Calculations on cubic tantalum(IV) carbide (+4.5% uniaxial deformation along [110]) with HSE yield a cell volume per atom of 11.3 Å3/atom. In the lab, unstrained TaC (Fm-3m) shows a volume of 11.04 Å³/atom (diffraction).
Calculations on a F-43m BeTe(111)B/C2/c PrNbO4(22-1) junction with r2SCAN+rVV10 yield a separation work of 1.32 J m⁻², a shortest nearest-neighbour distance across the interface of 1.55 Å and an interface dipole of 1.21 eV.
With r²SCAN, we obtain for Cs3Y2(NH2)9 [R-3c] a Vzz at the Cs nucleus of -8.33 ×10²¹ V/m², a ηQ(Cs) of 0.87, a Cs NQCC (absolute value) of 0.691 MHz, a highest-frequency Cs NQR line of 0.136 MHz, a Vzz at the Y nucleus of 1.16 ×10²¹ V/m² and a ηQ(Y) of 0.00.
Calculations on Fe3Pt [P2/m] with MEAM (force field) yield a cell volume per atom of 12.6 Å3/atom. As measured, Fe3Pt (Pm-3m) has a volume of 12.97 Å³/atom (diffraction).
With r²SCAN, we obtain for ordered Zr0.8Ti0.2In [P4/mmm] a G-modulus of 54.3 GPa, a Young's modulus of 138 GPa, a ν of 0.27, a crystal density of 7.64 g/cc, an inverse volume compressibility of 98.8 GPa and a universal elastic anisotropy (AU) of 0.80.
Calculations on Ta5W11 [Pm] with GGA-PBEsol yield a net magnetic moment μ of 0.00 Bohr magnetons per atom.
Calculations on fluckite (CaMn(HAsO4)2·2H2O) with r2SCAN+U+rVV10 yield a calculated VBM–CBM gap of 2.98 eV.
Calculations on ordered BeHf0.5Zr0.5Te [P21/m] with r2SCAN+rVV10 yield a net magnetic moment μ of 0.00 Bohr magnetons per atom.
Calculations on NiRhIr2 [C2/m] with r²SCAN yield an electronic density of states N(EF) with SO coupling of 1.02 per eV per atom and a binding energy per atom relative to free atoms (SOC included) of 5.66 eV/atom.
With r2SCAN+rVV10 shifted to the HSE06 gap, we obtain for BaAuScTe2Se [Cmcm] a n (E ∥ a, λ = 589 nm) of 3.57, an index of refraction for b-polarized light (589 nm) of 3.47 and a nc(589 nm) of 3.77.
With Boltzmann equation in r2SCAN, we obtain for SnSi2N2 [Cmc21] (temperature: 300) a mean κ_lat at T = 300 K obtained by solving the phonon Boltzmann equation with r2SCAN force constants of 48.39 W m⁻¹ K⁻¹, a minimum over directions of the r2SCAN lattice thermal conductivity (LTC) at 300 K of 37.84 W m⁻¹ K⁻¹, a κph anisotropy (most conductive over least conductive direction) at T = 300 K in r2SCAN of 1.7, a mean relative phonon linewidth at 300 K (r2SCAN) of 0.3 % and a relative coherence contribution to the lattice thermal conductivity at 300 K (BTE, r2SCAN) of 0.24 %.
Calculations on K2AgAuTe2 [P-6m2] (at 300 K) with r2SCAN+rVV10 yield a heat-carrier mean free path (median) of 24 nm, a thermal-conductivity-weighted median phonon group velocity of 1.7 km s⁻¹ and a median relaxation time of heat-carrying phonons of 12 ps.
With RPBE, we obtain for MgCuSn [F-43m] a RPBE-calculated nitrogen adsorption energy ΔE_N* of 0.89 eV.
Calculations on Sc5PtNi4 [P4/mmm] with HISS yield a near-Fermi-level density of states (DOS, window half-width ≈ 0.2 eV) of 0.537 states/eV per atom.
Calculations on MnCuAu4 [C2/m] with r²SCAN (remark: metallic, and in good metals electrons carry most of the heat) yield a ratio of bulk modulus to shear modulus of 5.63, a longitudinal sound velocity vL of 3.36 km s⁻¹, a transverse speed of sound of 1.27 km s⁻¹, an average acoustic velocity of 1.44 km s⁻¹, a θD of 170 K and an amorphous limit of the lattice thermal conductivity of 0.51 W m⁻¹ K⁻¹.
With r2SCAN shifted to the HSE06 gap, we obtain for Ce4PuS10 [I4/m] a calculated energy difference ΔE (absorption onset minus band gap) of 0.19 eV, a threshold energy for direct absorption of 10 per micrometer of 1.96 eV, an absorption coefficient at 589 nm from direct transitions of 24 per μm and a limiting efficiency of a 0.5-micrometre-thick solar cell based on the direct absorption spectrum of 24.8 %.
Calculations on Li2PbCl4 [I-42d] with r²SCAN yield a 6s orbital population per Pb atom (occupied states) of 2.0, an occupied Pb 6s band centre relative to the VBM of -5.75 eV, a 6p orbital population per Pb atom (occupied states) of 1.2, a 3p orbital population per Cl atom (occupied states) of 5.6 and an occupied Cl 3p band centre relative to the VBM of -1.56 eV.
With r2SCAN+rVV10, we obtain for Co2B2O3Se3 [P1] (remark: the magnetic order is undecided) a largest atomic magnetic moment of 0.45 Bohr magnetons, a magnetization of 0.02 T, an abs(P(EF)) of 8 % and an energy change from FM to the most stable non-FM ordering of -3 meV per magnetic atom.
With PET-OMat-S (machine-learned potential), we obtain for Mo2BSi [P63/mmc] a bulk modulus K of 221 GPa.
With r2SCAN shifted to the HSE06 gap, we obtain for monazite-type strontium selenate a threshold energy for direct absorption of 1 per micrometer of 6.68 eV, a calculated energy difference ΔE (absorption onset minus band gap) of 0.71 eV, a threshold energy for direct absorption of 10 per micrometer of 7.01 eV, an absorption coefficient at 589 nm from direct transitions of 0.00 per μm and a limiting efficiency of a 0.5-micrometre-thick solar cell based on the direct absorption spectrum of 0.0 %.
With r2SCAN+rVV10, we obtain for a Pbca ZnSb(001)/Cmc21 K2S3(110) junction a separation work of 0.432 J m⁻², a shortest nearest-neighbour distance across the interface of 2.40 Å and an interface dipole of 1.53 eV.
With r²SCAN, we obtain for BaYPd2As2 [P-3m1] a spectral position of the reflectivity minimum of 420 nm and a minimum reflectance of the dip of 25 %.
Calculations on holes in Sr2Cu2ZrS5 [C2/m] with r2SCAN with spin–orbit coupling (remark: The undoped crystal's own electrons and holes change the coefficient by 10 μV/K or more up to 10¹⁸ per cm³ at 300 K, up to 10¹⁹ at 600 K and up to 10²⁰ at 900 K, and the second set's often at heavier doping and lower temperature too. Those values, of which some even have their sign reversed, hang on the gap, and on giving electrons and holes the same relaxation time. r2SCAN usually makes a gap too narrow. HSE06 gives these bands a gap of 0.91 eV) yield a Seebeck coefficient α for a doping density of 1e+18/cm³ at 600 K of -44 uV/K, a Seebeck coefficient α for a doping density of 1e+19/cm³ at 600 K of 232 uV/K, a Seebeck coefficient α for a doping density of 1e+20/cm³ at 600 K of 245 uV/K and a Seebeck coefficient α for a doping density of 1e+21/cm³ at 600 K of 116 uV/K.
Calculations on CoAl3 [Pnma] with r²SCAN yield a square root of the per-axis mean-square displacement (MSD) of Co at 0 K of 0.039 Å and a square root of the per-axis mean-square displacement (MSD) of Al at 0 K of 0.052 Å.
Calculations on GaTeS3 [P21/c] (at 300 K) with r2SCAN+rVV10 yield a median vg (heat carriers, highest-κ direction) of 1.2 km s⁻¹ and a median lifetime of heat-carrying phonons along the direction of highest thermal conductivity of 6.4 ps.
Calculations on C13H10O4 [P-1] with r2SCAN+rVV10 shifted to the HSE06 gap yield a calculated energy difference ΔE (absorption onset minus band gap) of 0.06 eV, a threshold energy for direct absorption of 10 per micrometer of 2.99 eV, an absorption coefficient at 589 nm from direct transitions of 0.00 per μm and a limiting efficiency of a 0.5-micrometre-thick solar cell based on the direct absorption spectrum of 5.4 %.
Calculations on Tl3TeO3F3 [R3] with GGA-PBEsol yield a 50th-percentile optical transition energy of 6.276 eV.
With r²SCAN, we obtain for a (100) slab of Mg2GeO4 (magnesium orthogermanate) [Pnma] (Mg-terminated, with 2 O beneath, from the bulk band edges) a surface electron affinity χ of 1.60 eV.
With r2SCAN+U+rVV10, we obtain for MnCl2·2H2O [C2/m] a m*_DOS (electrons) of 0.43 m_0, a conduction-band effective DOS at 300 K of 7e+18 per cm³, a CB1–CB2 separation within the CBM spin channel of 0.22 eV, a mh* of 2.5 m_0, a hole DOS mass mdh of 6.5 m_0 and a VB effective density of states at 300 K of 4.2e+20 per cm³.
Calculations on BaGe2As2 [P42mc] (temperature: 300, bands: hse06, carriers: holes, doping: 19) with perturbation theory (r2SCAN) yield an ε∞ (AMSET input) of 12.4.
Calculations on chalcopyrite AgAlS2 [I-42d] with r²SCAN yield a Fröhlich coupling constant α for electrons of 0.526, a polaron binding energy for electrons of 23 meV, a polaron mass for electrons of 0.27 m_0 and a mean LO phonon frequency ωLO of 44 meV.
With r²SCAN, we obtain for K3InC12O12F18 [P-3] an elastic tensor component C15 of 4.3 GPa.